- Pb2Mn3O8 [C2/m]: r2SCAN+U+rVV10 ΔHf -1.72 eV/atom
- hexagonal SrO [P6₃/mmc, #194]: RPA@r2SCAN ΔHf -2.94 eV/atom [lab value: SrO (Fm-3m): formation enthalpy -592 kJ/mol (298 K, Kubaschewski thermochemical tables)]
- hexagonal Sc₃Cu₂Zn₃ [P-62m, #189]: r2SCAN+SOC ΔHf -0.30 eV/atom
- Ta2VMoC4 [P63/mmc]: DFT (r2SCAN) ΔHf -0.47 eV/atom
- triclinic Ba₈Sr₇Bi₈In₈TiO₄₈ [P1, #1]: B3LYP ΔHf -2.00 eV/atom
- Ca2NiAl4Ge2 [I4/mmm]: DFT (r2SCAN) ΔHf -0.59 eV/atom
- triclinic Li₂WSi₂O₇ [P-1, #2]: r2SCAN+U ΔHf -2.62 eV/atom
- Ta3WN4 [P-6m2]: SCAN (remark: doubtful: it includes the strain energy of another functional's geometry) ΔHf -0.98 eV/atom
- tetragonal IrCo₂Al [P4/mmm, #123]: MACE-MPA-0 (machine-learned potential) (remark: doubtful: it relaxed to a cell whose proportions differ from the given one's by over 8%) ΔHf -0.22 eV/atom
- triclinic CsBH₂F₂ [P1, #1]: hybrid DFT (HSE06) ΔHf -1.75 eV/atom
- monoclinic Ca₂Au₇Ga₂ [C2/m, #12]: DFT (r2SCAN) ΔHf -0.49 eV/atom
- orthorhombic Y₂PtAu [Pmc2₁, #26]: DFT (r2SCAN) ΔHf -1.16 eV/atom
- tetragonal Sc₅Sb₄As [I4/mmm, #139]: DFT (r2SCAN) ΔHf -1.19 eV/atom
- rhombohedral YCu₂Al [R-3m, #166]: DFT (r2SCAN) ΔHf -0.39 eV/atom
- monoclinic Na₂HgCdF₆ [P2₁/c, #14]: DFT (r2SCAN) ΔHf -2.38 eV/atom
- monoclinic CaFeF₅ [P2₁/c, #14]: r2SCAN+U ΔHf -3.32 eV/atom